Table 9. First ionization energy of some elements
Element	IE (eV)
iridium	8.97
platinum	8.96
gold	9.23
mercury	10.44
thallium	6.11
lead	7.42
bismuth	7.29
polonium	8.42
astatine	9.32
radon	10.75